Simulation summary

Formula, Symmetry, Case, Method, Remark, Result, measured
"In0.4375Al0.5625As0.25Sb0.75/In0.9375Al0.0625As0.8125Sb0.1875 heterojunction, strained to InP0.625Sb0.375 (001)", -, -, HSE06 + SOC, -, conduction band lineup (second layer measured from the first layer) -1.018 eV; valence band lineup (first layer measured from the second layer) 0.183 eV; calculated band gap E_g of the first layer 1.076 eV; calculated band gap E_g of the second layer 0.241 eV, -
B1 SrO, -, uniaxial [001] strain of +2.25%, PBEsol, -, minimum optical phonon frequency ω_min at the Γ point (imaginary modes negative) 148.4 1/cm, -
Ta2Nb4In3C3, C2/c, -, r2SCAN, -, Ta-site V_zz 10.8 ×10²¹ V/m²; η_Q(Ta) 0.07; modulus of the tantalum nuclear quadrupole coupling e²Qq/h 825 MHz; frequency of the uppermost Ta NQR line 177 MHz, -
YAgAl3, I4mm, -, r2SCAN, -, (ρλ)_max (worst transport axis) 59.6 ×10⁻¹⁶ Ω m², -
CaTiS3, Pnma, conduction electrons, HSE06 + SOC, -, 300 K Seebeck coefficient when doped to 1e+18 carriers per cubic centimeter -582 μV K⁻¹; 300 K Seebeck coefficient when doped to 1e+19 carriers per cubic centimeter -384 μV K⁻¹; 300 K Seebeck coefficient when doped to 1e+20 carriers per cubic centimeter -191 μV K⁻¹; 300 K Seebeck coefficient when doped to 1e+21 carriers per cubic centimeter -51 μV K⁻¹, -
Ag2BiGaS4, I-42m, -, PBEsol, doubtful, static ε_r 14.7, -
VRu3Si2, P4/mmm, -, r2SCAN, -, L* value 76; a* value 0.00; b* (CIELAB color) -3; chroma (C*_ab) 3, -
AgBiF4, I41md, -, r2SCAN, -, electron band mass 2.30 m₀, -
C6H4Ag2N8, Pna21, -, HSE06, -, calculated direct gap E_g^dir 3.02 eV; calculated E_gap with SO coupling 2.82 eV, -
ZnAt2, I-42d, -, HISS, -, atomic volume 41.9 Å³ per atom, -
amorphous Ge34As10Se30Te26, -, -, r2SCAN+rVV10, a learned potential made the glass; this method failed its lab check; its conductivities tend to be low, diffuson thermal conductivity (Allen-Feldman) at 300 K 0.147 W/mK; thermal diffusivity α at 300 K 0.112 mm²/s, -
C12H16AgBF4N4O2, P-4, "(110) surface, ending in H (out of HF) over N, C, CH and H2N, from the bulk band edges", r2SCAN+rVV10, -, CBM depth below vacuum 1.48 eV, -
V3Cr2Al, P4/mmm, -, SOGGA, -, D(E) averaged from about 0.2 eV below to about 0.2 eV above E_F 0.788 states/eV per atom, -
CsInBr2, C2/c, -, PBEsol, -, calculated bandgap energy 2.20 eV, -
YNbIr2Sb2, Pmn21, -, r2SCAN, -, average LO phonon energy 24 meV, -
C5H18N2O21Se6V3, P1, -, r2SCAN+U+rVV10, -, electron band mass 24.00 m₀, -
KPrF4, Pnma, at 600 K, r2SCAN, -, cubic force at classical thermal amplitudes (% of harmonic) 28; percentage share of four-phonon interactions in the scattering of heat-conducting phonons 14; wave-like tunneling share of κ_L in percent 30, -
Al4O3(AsO4)2, P-1, -, r2SCAN, -, ΔH_f -2.47 eV per atom, -
AuCuGa2O4, P-6m2, at 16 GPa, r2SCAN, -, minimum optical phonon frequency ω_min at the Γ point (imaginary modes negative) 37.89 1/cm, -
LaPtAl4Ge2, R-3m, -, r2SCAN, -, L* value 77; a* value -1; b* (CIELAB color) 3; chroma (C*_ab) 4, -
Ti6BP2, P-62m, -, LDA, -, atomic volume 13.3 Å³ per atom, -
half-Heusler HoPtBi, -, -, r2SCAN + SOC, "The undoped crystal's own electrons and holes change the coefficient by 10 μV/K or more up to 10¹⁹ per cm³ at 300 K, up to 10²⁰ at 600 K and up to 10²⁰ at 900 K, and the second set's often at heavier doping and lower temperature too. Those values, of which some even have their sign reversed, hang on the overlap, and on giving electrons and holes the same relaxation time. In the DFT code and without spin-orbit coupling, HSE06 gives these bands no gap", undoped electrical conductivity over relaxation time at 300 K 6.3 ×10¹⁸ per Ω m s; undoped electrical conductivity over relaxation time at 600 K 8.9 ×10¹⁸ per Ω m s; undoped electrical conductivity over relaxation time at 900 K 12 ×10¹⁸ per Ω m s, -
AlB2-type TaB2, P6/mmm, -, PET-OMat-S (machine-learned potential), -, atomic volume 9.2 Å³ per atom, volume = 8.90 Å³/atom (diffraction)
C12H13CuN3O8, P-1, -, r2SCAN+rVV10, -, convex hull distance ΔE_hull 275 meV atom⁻¹; cohesive energy 4.85 eV per atom; mass density 1.90 g/cm3, -